Calculated properties

Calculations on Li2BaSiO4 (I-42m) (+1% biaxial strain in the (100) plane) with DFT-PBEsol yield an onset of strong absorption (10 per μm) of 5.926 eV, a reflectance at 589 nm of 9.027 %, a refractive index at 589 nm of 1.859, an extinction coefficient at 589 nm of 0.000, a refractive index at 193 nm of 2.433 and an extinction coefficient at 193 nm of 0.273. Calculations on NbAuGa (#187) with DFT-PBEsol yield an energy of formation of -0.24 eV/atom. Calculations on B4NP3 (P3m1) with DFT-PBEsol yield a lowest optical phonon at the zone centre (negative if imaginary) of 153.1 cm⁻¹. With DFT (r2SCAN), we obtain for LiPdAu2O4 (#12) a computed band gap with spin-orbit coupling of 0.00 eV. With DFT (r2SCAN), we obtain for PdPtCu2 (#65) a colour CIELAB (L*) of 82, a colour CIELAB (a*) of 4, a colour CIELAB (b*) of 4 and a colour CIELAB (C*) of 6. With r2SCAN+rVV10, we obtain for ordered Ga0.5Al0.5Bi (#122) a permittivity at 633 nm (ε1) of 7.3 and a permittivity at 633 nm (ε2) of 16. Calculations on PbCd3S3Se (#160) (at 2 GPa) with hybrid DFT (HSE06) yield a computed band gap of 1.92 eV. With hybrid DFT (HSE06), we obtain for Ag2MgO4 (I41/a) an electronic permittivity of 7.51, a refractive index of 2.74, a birefringence of 0.531, a reflectance below the gap of 0.216 and an electronic polarisability of 13.0 Å³ per formula unit. With DFT (r2SCAN), we obtain for BaPtV2O8 (C2/m) a strongest infrared line of 715 cm-1, a strongest infrared line's intensity of 4620 km/mol, a total infrared intensity of 11012 km/mol and a highest polar longitudinal frequency of 958 cm-1. Calculations on Ba2ScPt7As3 (I-4m2) with DFT (r2SCAN) yield a unscreened plasma energy of free electrons of 2.44 eV, a least unscreened plasma energy over polarisations of 1.67 eV, a lowest plasmon of 12.74 eV, a plasmonic quality −ε1/ε2 at 633 nm of 0.02, a sunlight absorbed by an opaque piece of 46 % and a daylight through a 10 nm film of 32 %. Calculations on Pd3Bi2Se (#15) with DFT (r2SCAN) yield a field gradient Vzz (Bi) of -17.9 ×10²¹ V/m², a field gradient's asymmetry (Bi) of 0.23, a quadrupole coupling size (Bi) of 182 MHz, a highest NQR line (Bi) of 30.3 MHz, a field gradient Vzz (Se) of 5.21 ×10²¹ V/m² and a field gradient's asymmetry (Se) of 0.80. With HSE06+D3(BJ), we obtain for Hf2PtSe4Te2 (#8) a computed smallest direct gap of 1.030 eV. Calculations on La2OSe2 (#36) with r2SCAN+rVV10 yield a hole mass (along c) of 0.98 m_e, a hole mass (along b) of 3.1 m_e and a hole mass (along a) of 4.6 m_e. Calculations on a neutral Cu interstitial in Bi2Sb4SeTe8 (#156) (45-atom cell) with HSE06+D3(BJ) yield a computed widest gap near the Fermi level of 0.544 eV and a computed gap between filled and empty levels of 0.000 eV. With DFT (r2SCAN), we obtain for Mn3RhN antiperovskite an interband ε2 (0.5 eV) of 73, an interband ε2 (0.75 eV) of 33, an interband ε2 (1 eV) of 33, an interband ε2 (1.25 eV) of 31, an interband ε2 (1.5 eV) of 24 and an interband ε2 (2 eV) of 19. Calculations on KGd2CuS4 (#63) with DFT (r2SCAN) yield a volume of 23.3 Å³/atom. Calculations on K2Nb3SbO11 (#1) with DFT (r2SCAN) yield a net moment of 0.00 μB/atom. Calculations on an As atom occupying a Se lattice site in fischesserite (Ag3AuSe2) (in the growth that favours it most) with r2SCAN with HSE06 band edges yield a formation energy with Fermi level at valence band top (charge 0) of 1.16 eV and a formation energy with Fermi level at valence band top (charge -1) of 1.32 eV. With DFT-PBEsol, we obtain for Li3SbTe4 (#65) a computed band gap of 0.00 eV. Calculations on La15GdO24 (#5) (at 300 K) with DFT (r2SCAN) yield a median free path (heat carriers) of 92 nm, a median speed (heat carriers) of 2.6 km/s and a median lifetime (heat carriers) of 24 ps. With DFT (r2SCAN), we obtain for Sc9Sn3N2 (P-3m1) an energy of formation of -1.05 eV/atom. With DFT (r2SCAN), we obtain for Pt8ReO4(PO4)(SO4)6 (#81) a density of 6.16 g/cm³, an energy above competing phases of 37 meV/atom and a cohesive energy of 4.50 eV/atom. Calculations on the CdSe (0001)–RuAl interface with r2SCAN with HSE06 band edges (remark: this method failed a lab check: a barrier's change between two contacts on one III–V crystal; this method failed a lab check: a barrier's change between two nitrides or other such compounds on Si or Ge) yield an electron barrier of -0.52 eV and a hole barrier of 1.94 eV. With DFT (r2SCAN), we obtain for K2GeAs2 (#72) a density of 3.23 g/cm³, an energy above competing phases of -30 meV/atom and a cohesive energy of 2.78 eV/atom. Calculations on a 2D sheet of TaPt2S3Se3 (#8) (1 layer) with SCAN+rVV10 yield a density of states within about 0.2 eV of the Fermi level of 0.339 states/eV per atom. Calculations on CdTiRuIr (Imm2) with hybrid DFT (HSE06) yield a computed band gap of 0.00 eV. With DFT-PBEsol, we obtain for W2RuPt9 (#123) (remark: without LO-TO splitting) a top optical phonon of 185 cm-1. With DFT (r2SCAN), we obtain for La2Rh4CuSb3 (#115) a quadrupole coupling size (Cu) of 6.31 MHz and a highest NQR line (Cu) of 3.16 MHz. When the (10-10) surface of ZnO (P63mc) is measured, the surface ionisation energy is 7.82 eV ((10-10) face). Calculations on a (10-10) slab of ZnO with DFT (r2SCAN) yield a surface ionization energy of 5.87 eV. Calculations on Cr3Cu2 (#139) (at 4 GPa) with r2SCAN+rVV10 (remark: doubtful) yield a density of states within about 0.2 eV of the Fermi level of 0.416 states/eV per atom, a spin polarisation near the Fermi level of 26.98 % and a largest spin moment on one atom of 2.808 μB. With DFT (r2SCAN), we obtain for TiNiSi-type MnNiGe a bulk modulus of 119 GPa. With r2SCAN with HSE06 band edges, we obtain for a Ho atom occupying a Sr lattice site in Sr3WO6 (#14) (site 2a at 0 0 0, in the growth that favours it most) (remark: further charges may be stable) a formation energy with Fermi level at valence band top (charge +1) of -3.38 eV and a formation energy with Fermi level at valence band top (charge 0) of 0.45 eV.